Crystal & Space group & System & Theory & Volume [Å³/atom] & experiment \\
\hline
CdZn$_{5}$Se$_{6}$ & R3, #146 & - & PBEsol & 23.2 & - \\
In$_{2}$Se$_{5}$ & I4/m, #87 & - & vdW-DF-cx & 26.4 & - \\
BaMgAl$_{3}$ & I-4m2, #119 & - & optB88-vdW & 25.5 & - \\
HfSnO4 & Pmn21 & +3% uniaxial strain along [001] & PBEsol & 12.4 & - \\
Ba$_{4}$Pd$_{2}$TiO$_{8}$ & Immm, #71 & - & HSE06 & 15.4 & - \\
Au$_{2}$InPd$_{7}$Sn$_{2}$ & Cm, #8 & - & PBEsol & 16.3 & - \\
Zr$_{2}$SSe$_{2}$Te & Cm, #8 & under uniaxial strain of -1% in the [010] direction & r2SCAN+D3(BJ) & 26.5 & - \\
LiCaBO3 & Pbca & - & r²SCAN & 10.3 & volume 10.30 Å³/atom (diffraction) \\
Bi$_{4}$FeAl$_{3}$O$_{12}$ & R3c, #161 & - & r2SCAN+U & 11.5 & - \\
La$_{5}$YGe$_{4}$ & Cc, #9 & - & r²SCAN & 30.0 & - \\
SrMg2Au2Si2 & R-3m & - & HSE06 & 20.7 & - \\
Sn$_{2}$SeS & R3m, #160 & - & r2SCAN+rVV10 & 25.9 & - \\
K$_{3}$Ac$_{3}$NpS$_{8}$ & R-3m, #166 & - & r2SCAN+rVV10 & 31.7 & - \\
ScCoGe & P4/nmm, #129 & - & r²SCAN & 15.9 & - \\
B11 TiAu & P4/nmm & +1.6% uniaxial strain along [001] & HISS & 16.6 & unstrained TiAu (Pm-3m): volume 17.23 Å³/atom (diffraction) \\
InAl2As3 & Pmn21 & - & r²SCAN & 24.6 & - \\
TiCo$_{4}$Ge$_{3}$ & I4/mmm, #139 & +1.2% biaxial strain parallel to (001) & PET-OMat-S (machine-learned potential) & 12.5 & - \\
Bi$_{6}$PuO$_{12}$ & P-1, #2 & - & r2SCAN+U & 16.2 & - \\
NbVB$_{8}$ & C2/m, #12 & at p = 12 GPa & PBEsol & 8.0 & - \\
barium triselenide (BaSe$_{3}$) & Cmcm, #63 & - & PBEsol & 32.1 & BaSe3 (P-421m): volume 28.15 Å³/atom (diffraction) \\
Tl$_{2}$Zr$_{2}$S$_{5}$ & C2/c, #15 & - & r2SCAN+rVV10 & 26.0 & - \\
GdY$_{3}$Ag$_{4}$ & P4/mmm, #123 & - & r²SCAN & 24.0 & - \\
Cu$_{2}$Pd$_{2}$O$_{3}$ & I4$_{1}$/amd, #141 & - & r2SCAN+U & 13.2 & - \\
gold (Au) & R-3m, #166 & - & EAM (force field) & 16.8 & Au (Fm-3m): volume 16.96 Å³/atom (diffraction) \\